Calculated properties

Crystal & Symmetry & Functional & Result & measured \\
\hline
Sc4Ru7Ge6 & Im-3m & DFT (r2SCAN) & phonon energy below which half of the resistivity at 77 K lies 16 meV & - \\
monoclinic CdGeO3 & C2/c & DFT (r2SCAN) & volume 13.0 Å³/atom & volume 13.41 Å³/atom (diffraction) \\
La2Pd4InP3 & P-4m2 & hybrid DFT (HSE06) & calculated band gap 0.00 eV & - \\
orthorhombic AlZn2BaSi & Imm2 & DFT (r2SCAN) & quadrupole coupling size (Al) 7.67 MHz; highest NQR line (Al) 2.30 MHz; field gradient Vzz (Si) -0.44 ×10²¹ V/m²; field gradient's asymmetry (Si) 0.82 & - \\